{"formula": "MgSiN2", "sg": "P3m1", "xc": "r2SCAN meta-GGA", "lowest optical phonon at the zone centre (negative if imaginary) [cm⁻¹]": 219.5, "mean linear thermal expansion coefficient at 300 K [10⁻⁶/K]": 4.447, "thermal expansion coefficient across the c axis at 300 K [10⁻⁶/K]": 4.918, "thermal expansion coefficient along the c axis at 300 K [10⁻⁶/K]": 3.505, "mean Grüneisen parameter at 300 K": 0.927, "heat capacity at constant pressure at 300 K [J/(mol K)]": 62.40, "experimental value": "MgSiN2 (Pna21): linear thermal expansion coefficient 3.82 10⁻⁶/K (polycrystal, 300 K), linear thermal expansion coefficient 4 10⁻⁶/K (along c, 300 K, neutron powder diffraction), heat capacity 61.72 J/(mol K) (polycrystal, 300 K, adiabatic calorimetry)"}
{"formula": "Sc3YAl2N6", "sg": "P-3m1", "xc": "r2SCAN meta-GGA", "lowest optical phonon at the zone centre (negative if imaginary) [cm⁻¹]": 99.12, "mean linear thermal expansion coefficient at 300 K [10⁻⁶/K]": 8.584, "mean Grüneisen parameter at 300 K": 1.943, "heat capacity at constant pressure at 300 K [J/(mol K)]": 228.2, "entropy at 298.15 K [J/(mol K)]": 195.6}
{"formula": "AuAgTe4", "sg": "P2/c", "xc": "DFT (PBEsol)", "lowest optical phonon at the zone centre (negative if imaginary) [cm⁻¹]": 47.22, "mean linear thermal expansion coefficient at 300 K [10⁻⁶/K]": 12.14, "mean Grüneisen parameter at 300 K": 0.888, "heat capacity at constant pressure at 300 K [J/(mol K)]": 147.90, "entropy at 298.15 K [J/(mol K)]": 281.52}
{"formula": "SnHgS2", "sg": "R3m", "xc": "DFT (PBEsol)", "lowest optical phonon at the zone centre (negative if imaginary) [cm⁻¹]": 19.65, "mean linear thermal expansion coefficient at 300 K [10⁻⁶/K]": 9.782, "thermal expansion coefficient across the c axis at 300 K [10⁻⁶/K]": 14.41, "thermal expansion coefficient along the c axis at 300 K [10⁻⁶/K]": 0.523, "mean Grüneisen parameter at 300 K": 0.761, "heat capacity at constant pressure at 300 K [J/(mol K)]": 96.08}